First-principles data

Crystal; Space group; System; observed; Theory; Remark; Maximum zone-center phonon frequency (no LO-TO splitting) [cm-1]
BiCl₆In; R3̄; -; -; BEEF-vdW; without LO-TO splitting; 273
4H-SiC; P63mc; at 5 GPa; SiC (3C (zinc blende), F-43m) at ambient pressure: highest zone-centre phonon 797.5 cm⁻¹ (292 K, FTIR reflectance); DFT-r2SCAN; without LO-TO splitting; 949
Ga₂Ir₂MgZn; P3̄m1; -; -; DFT-PBEsol; without LO-TO splitting; 312
cadmium selenide (CdSe); P3₁21; -; -; DFT-PBEsol; "doubtful: the cell's symmetry or starting geometry may have kept it from a lower structure; without LO-TO splitting"; 203